Simulation summary

At the r2SCAN+rVV10 shifted to the HSE06 gap level, monoclinic Rb4GeSiSe6 (Cm) shows a zero-frequency electronic refractive index of 2.05, an electronic part of the relative permittivity (ε_el) of 4.20, a 589 nm refractive index of 2.15, a long-wavelength birefringence of 0.120, a birefringence at a wavelength of 589 nm of 0.142 and an E_onset (direct absorption, α = 1/μm) of 2.96 eV.
According to r2SCAN with HSE06 band edges, substitutional Ni on the Ag site in tetragonal BaSrAg2Te2F2 (P4mm) (under the most favorable growth conditions for the defect) has a charge-state +2 formation energy (E_F at the VB maximum) of 0.42 eV, a charge-state +1 formation energy (E_F at the VB maximum) of 0.20 eV, a charge-state 0 formation energy (E_F at the VB maximum) of 0.92 eV and a charge-state -1 formation energy (E_F at the VB maximum) of 2.49 eV.
At the r2SCAN level, Ba3TiSn2O9 (P-3m1) shows a percentage lattice strain Δa/a at 1% volume dilatation of 0.33 and a per cent change in c-axis length for a unit-cell volume change of 1 per cent of 0.33.
At the r2SCAN level, triclinic Na3SrB5O10 (P-1) (remark: without LO-TO splitting) shows an ω_max(Γ) of 1518 cm⁻¹.
At the r2SCAN level, tetragonal V4W4Mo3 (I4/mmm) shows an interband part of Im ε(ω) at a photon energy of 3 eV of 22 and an interband part of Im ε(ω) at a photon energy of 5 eV of 19.
According to HSE06, the O 1s core level of Bi2MoO6 (Pca21) has a binding energy relative to the valence band maximum of 526.90 eV.
At the HSE06 level, tetragonal AgNiSn (P42/mmc) shows a min. optical phonon freq. at Γ (imag. as negative) of 34.81 cm⁻¹.
At the r2SCANh level, rhombohedral CaMgSe2 (R3m) shows a computed smallest valence-to-conduction band gap at the same k-point of 3.627 eV.
At the r2SCAN level, the (3 1 0) surface of orthorhombic SrNb2O6 (Pbcn) shows a γ_surf of 1.00 J/m².
At the r2SCAN level, La5Co2Au2 (P-1) shows a La-5d N(E_F) per eV per La atom of 0.78, a La-4f N(E_F) per eV per La atom of 0.091, a Co-3d N(E_F) per eV per Co atom of 0.48 and an Au-5d N(E_F) per eV per Au atom of 0.048.
According to r2SCAN+rVV10, Fr2LiBiI6 (Fm-3m) has a highest I NQR frequency of 193 MHz.
According to r2SCAN+U, monoclinic NaBaCr2F9 (P21/c) (remark: the magnetic order is undecided) has a total magnetic moment per atom of 0.00 μB per atom.
According to PET-OMAD-S+D3(BJ) (machine-learned potential), HfSSe (P3m1) (+2% biaxial strain in the (0001) plane, other dimensions held) has a min. optical phonon freq. at Γ (imag. as negative) of 18.88 cm⁻¹.
At the r2SCAN level, tetragonal BaGa4 (I4/mmm) shows a plasma energy ħω_p of 4.8 eV, a ⟨v_F²⟩^(1/2) of 0.86 ×10⁶ m/s, a density of states at the Fermi level for both spins of 0.27 per eV per atom, an electron–phonon coupling constant λ of 0.42, a λ_tr of 0.43 and a phonon energy at which the cumulative transport electron-phonon coupling reaches half its total of 12 meV.
At the revPBE level, wittichenite BiCu3S3 (remark: without LO-TO splitting) shows an ω_max(Γ) of 314 cm⁻¹. When BiCu3S3 (P212121) is measured, the highest zone-centre phonon is 331 cm⁻¹ (film, Raman).
According to r2SCAN, half-Heusler MnRhSb has a G of 36.5 GPa, a Young's modulus of 99.5 GPa, a Poisson's ratio ν of 0.36, a theoretical density of 8.18 g cm⁻³, a K of 121 GPa and an elastic anisotropy index Aᵁ of 0.07.
At the r2SCAN with HSE06 band edges level, an O self-interstitial in rhombohedral ScIn(BO3)2 (R-3) (under the most favorable growth conditions for the defect) shows a midgap formation energy of 2.96 eV.
According to HISS+SOC, C15 NbCr2 (Fd-3m) (+1.6% uniaxial deformation along [001]) has a density of states N(E) averaged over approximately E_F ± 0.2 eV of 0.560 states/eV per atom, a strain energy per atom of 0.000 meV per atom and a uniaxial stress (+ tensile, − compressive) of 0.320 GPa.
According to r2SCAN, orthorhombic La2NiPd (Amm2) has an unscreened plasma energy of the conduction electrons of 4.69 eV, a minimum principal-axis bare plasma energy ħω_p,min of 4.00 eV, an energy of the lowest-lying plasmon of 11.09 eV, a plasmonic FOM (−Re ε/Im ε) at 633 nm of 0.20, a solar absorptivity of the opaque material of 42 % and a luminous transmittance of a 10 nm thick film of 27 %.
According to r2SCAN, monoclinic Ba2YPaO6 (C2/m) has a band gap pressure coefficient of 10.6 meV/GPa, a computed band gap volume deformation potential of -1.31 eV, a computed direct-gap volume deformation potential a_V of -1.38 eV and a K of 124 GPa.
At the SevenNet-0 (machine-learned potential) level, Y3Ru2Ni (P4/mmm) (+2% biaxial strain in the (110) plane, other dimensions held) shows a min. optical phonon freq. at Γ (imag. as negative) of 51.79 cm⁻¹.
According to r2SCAN, a configurationally random alloy of Sc3.75As0.25C3 (I-43d) has a cell volume per atom of 13.3 Å^3/atom.
At the HSE06 level, the Be-S pair (Be_Si–S_C) in 4H-SiC shows a total spin moment for q = +1 of 1 μ_B and a total spin moment for q = 0 of 0 μ_B.
According to r2SCAN+rVV10 shifted to the HSE06 gap, Bi(N3)3 (P-1) has a zero-frequency electronic refractive index of 2.29, an electronic part of the relative permittivity (ε_el) of 5.24, a 589 nm refractive index of 2.43, a long-wavelength birefringence of 0.393, a birefringence at a wavelength of 589 nm of 0.450 and a constringence of 12.